Calculated properties

When BiSb3Te6 (R3m) is calculated with r2SCAN+rVV10, the density is 6.66 g/cm³, the energy above competing phases is -3 meV/atom and the cohesive energy is 2.76 eV/atom.
When a two-dimensional crystal of MoAsF (R3m) (3-layer) is calculated with HSE03, the computed smallest direct gap is 1.230 eV.
We ran DFT (r2SCAN) on Hf2IrH2 (I4/mmm) (remark: the magnetic order is undecided) and found that its magnetic moment is 0.0 μB/atom.
When NaGaSi (P4/nmm) is calculated with DFT (r2SCAN), the density is 3.23 g/cm³, the cohesive energy is 2.93 eV/atom and the states at Fermi level is 0.17 per eV per atom.
We ran DFT (r2SCAN) on Ba5Te3I4 (C2/m) and found that its density is 4.58 g/cm³, its energy above competing phases is 81 meV/atom and its cohesive energy is 3.85 eV/atom.
We ran DFT (r2SCAN) on CdReCO6 (P-1) and found that its electronic permittivity is 2.88, its lowest optical vibration at Γ is 53 cm⁻¹ and its highest vibration at Γ, with the longitudinal shift is 1678 cm⁻¹.
When PtAs2 (Pa-3) is calculated with DFT (r2SCAN), the magnetic moment is 0.0 μB/atom.
When KCrO2 (potassium chromite) (P6_3/mmc) is calculated with DFT (PBE), the magnetic moment is 0.0 μB/atom.
When SrPtGe3 (I4mm) is calculated with DFT (r2SCAN), the magnetic moment is 0.0 μB/atom.
When EuCuTeF (P4/nmm) is calculated with r2SCAN+rVV10, the volume is 20 Å³/atom.
When BMe2(SC(C)(C)C), 150 °C is calculated with B3LYP-D3(BJ) saddle energies with OrbMol vibrations in transition-state theory and a hole-coating simulation, the log10 of the exposure that coats the hole, in Pa·s is 7.06 and the log10 of the slower surface's coated share is -0.27.
We ran r2SCAN+U+rVV10 on Ca2Fe2O5 (dicalcium ferrite) (Pmc2_1) and found that its largest atomic moment is 3.83 μB, its magnetisation is 0.00 T and its lead of parallel spins over the best other order is -226.8 meV per magnetic atom. Measurements on Ca2Fe2O5 (Pnma) find an ordered moment of 4.5 μB (for Fe, 4.2 K).
When Ti2GaC MAX phase (P6_3/mmc) is calculated with DFT (PBEsol) (remark: doubtful), the resistivity from phonons at 300 K (in the basal plane) is 10.02 μΩ cm, the resistivity from phonons at 300 K (along c) is 44.15 μΩ cm, the electron-phonon coupling constant λ is 0.174 and the electrons' mean free path at 300 K is 12.71 nm.
When V-phase Sc2AlSi2 is calculated with DFT (r2SCAN), the density is 3.32 g/cm³, the cohesive energy is 4.94 eV/atom and the states at Fermi level is 0.31 per eV per atom.
We ran hybrid DFT (HSE06) on Li6NBrCl2 (C2/m) and found that its computed least direct gap is 3.70 eV, its density is 1.99 g/cm³ and its energy above competing phases is 28 meV/atom.
When CaB6 (calcium hexaboride) (Pm-3m) is calculated with DFT (r2SCAN), the volume is 10 Å³/atom. Experimentally, CaB6 (Pm-3m) has a volume of 10.17 Å³/atom (diffraction).
When BaPbSn2O6 (Amm2) (under biaxial strain of -1% in the (001) plane) is calculated with DFT (PBEsol), the lowest optical phonon at the zone centre (negative if imaginary) is -26.33 cm⁻¹.
When Ta2W5Ru (P4/mmm) (wavelength: 633, thickness: 10) is calculated with DFT (PBE), the chroma C* is 1, the share of sunlight that a flat surface absorbs is 37 %, the transmittance of daylight through a film 10 nm thick is 16 %, the width of the hyperbolic range of photon energy is 0.00 eV, the contrast of the reflectance between polarisations at 633 nm is 3 points and the mean absorption of a small sphere in water from 400 to 700 nm is 10.0 μm² per μm³.
When Tl3BrF2 (P21/m) is calculated with HSEsol, the computed band gap is 3.7 eV.
When TiBr2 (titanium dibromide) (Fm-3m) is calculated with WC, the computed band gap is 0.8 eV.
When Cs2PdPt2Se4 (Fmmm) is calculated with r2SCAN+rVV10, the computed least direct gap is 0.88 eV.
When RhCu (P3m1) is calculated with DFT (r2SCAN), the density of states within about 0.2 eV of the Fermi level is 1.022 states/eV per atom, the mean Fermi velocity is 3.519 10⁵ m/s, the Drude plasma energy (mean over directions) is 5.970 eV, the Drude plasma energy (in the basal plane) is 6.322 eV, the Drude plasma energy (along c) is 5.195 eV and the resistivity times mean free path, ρλ (mean over directions) is 7.378 10⁻¹⁶ Ω m².
We ran DFT (r2SCAN) on ZrHg (P4/mmm) and found that its density is 11.35 g/cm³.
When Cs2PbCl6 (cesium hexachloroplumbate(IV)) (Fm-3m) (under biaxial strain of -2.4% in the (001) plane) is calculated with PBEsol+D3(BJ), the computed smallest direct gap is 1.086 eV.